DFT results

Within r2SCAN, monoclinic FeNi$_2$PdPt (space group P2$_1$/m, monoclinic) is found to have a magnetization M of 1.09 μB per atom.
When MnRh2Ge (Fm-3m) is measured, the saturation moment per atom is 1.155 μB (saturation magnetisation). Within r2SCAN, Heusler MnRh2Ge (space group Fm-3m) is found to have a magnetization M of 1.26 μB per atom.
CaCuAs2 (space group Pnma) was studied in r2SCAN, where its magnetization M equals 0.00 μB per atom.
Ba2VO4 (space group I4/mmm) (+3% biaxial strain in the (100) plane, other dimensions held) was studied in optB86b-vdW+U, where its magnetization M equals 0.14 μB per atom.
triclinic Ba$_{10}$CaCu$_{15}$O$_{35}$Y$_4$ (space group P-1, triclinic) was studied in r2SCAN, where its magnetization M equals 0.00 μB per atom.
SrCuSn2 (space group Cmcm) was studied in r2SCAN, where its magnetization M equals 0.00 μB per atom.
tetragonal Br$_4$FeLi (space group I-4, tetragonal) was studied in r²SCAN0, where its magnetization M equals 0.83 μB per atom.
monoclinic Co$_3$Hf$_2$Zn$_2$ (space group C2/m, monoclinic) was studied in r2SCAN, where its magnetization M equals 0.44 μB per atom.
trigonal GeNiO$_6$Pt (space group P-31c, trigonal) was studied in r²SCAN+U, where its magnetization M equals 0.44 μB per atom.
Within r2SCAN, NaTaWO6 (space group Imma) is found to have a magnetization M of 0.00 μB per atom.
monoclinic Ba$_3$Cl$_2$Ge (space group C2/m, monoclinic) was studied in r²SCANh, where its magnetization M equals 0.00 μB per atom.
tetragonal NiO$_6$Sr$_2$Ta (space group I4/m, tetragonal) was studied in r2SCAN (remark: the magnetic order is undecided), where its magnetization M equals 0.10 μB per atom.
tetragonal Hf$_4$LaN$_{24}$Sc$_{19}$ (space group I4/mmm, tetragonal) was studied in r2SCAN, where its magnetization M equals 0.00 μB per atom.
Within r2SCAN, tetragonal Co$_3$Fe$_3$Ni$_2$ (space group P4mm, tetragonal) is found to have a magnetization M of 1.95 μB per atom.
Within r²SCAN+U+rVV10, YMnInBr6 (space group P-31c) is found to have a magnetization M of 0.00 μB per atom.
Within r²SCAN+U, rhombohedral C$_4$Mn$_3$O$_{12}$Rb (space group R32, rhombohedral) is found to have a magnetization M of 0.70 μB per atom.
Within r2SCAN, ZrVGe (space group P4/nmm) is found to have a magnetization M of 0.00 μB per atom.
Within PBEsol, rhombohedral BaCuSiSr (space group R3m, rhombohedral) is found to have a magnetization M of 0.00 μB per atom.
WMo2O8 (space group P-3m1) was studied in r2SCAN, where its magnetization M equals 0.00 μB per atom.
Within r2SCAN, Fe4CoGa (space group P3m1) is found to have a magnetization M of 2.11 μB per atom.
CeCl₄S₄ (space group P1̄) was studied in r²SCAN+rVV10, where its magnetization M equals 0.05 μB per atom.
Within r2SCAN, GdPaRu2 (space group P4/mmm) is found to have a magnetization M of 1.75 μB per atom.
Within r²SCAN+rVV10, RaAgAmS3 (space group C2/m) is found to have a magnetization M of 1.00 μB per atom.
Within r2SCAN, Ti4WAl3 (space group P4/mmm) is found to have a magnetization M of 0.07 μB per atom.
Within r2SCAN, cubic CoMnNiZn (space group F-43m, cubic) is found to have a magnetization M of 1.21 μB per atom.
Within r²SCAN+rVV10, KGdTe4 (space group P4/nbm) is found to have a magnetization M of 0.00 μB per atom.
CrNp2Cl8 (space group C2/m) was studied in r²SCAN+U+rVV10, where its magnetization M equals 0.36 μB per atom.
Within HSE06, LaMnC2 (space group P41) is found to have a magnetization M of 0.67 μB per atom.
monoclinic O$_{10}$Zr$_9$ (space group Cm, monoclinic) was studied in r2SCAN, where its magnetization M equals 0.00 μB per atom.
Li2AgF6 (space group P-1) was studied in r2SCAN, where its magnetization M equals 0.00 μB per atom.
Within r²SCAN+U+rVV10, monoclinic Cl$_9$Cr$_2$Cs$_3$Sn (space group C2, monoclinic) is found to have a magnetization M of 0.53 μB per atom.
Within rev-vdW-DF2, ReTe2 (space group P-6m2) (on the lattice of WTe2) (remark: doubtful) is found to have a magnetization M of 0.23 μB per atom.